{"compound": "CdTc2O8 (cadmium pertechnetate)", "space_group": "P-3m1", "method": "G₀W₀@r2SCAN", "calculated band gap by G0W0 [eV]": 6.04}
{"compound": "Pr2O2Te (praseodymium oxytelluride)", "space_group": "I4/mmm", "observed": "optical gap 2.6 eV (roughly, at an unstated temperature, from a diffuse-reflectance Tauc plot, on a powder)", "method": "G₀W₀@r2SCAN", "remark": "4f levels left out", "calculated band gap by G0W0 [eV]": 3.07}
{"compound": "Al2LiSbTe2", "space_group": "I-4m2", "system": "atoms: as cut", "method": "G₀W₀@r2SCAN", "calculated band gap by G0W0 [eV]": 2.48}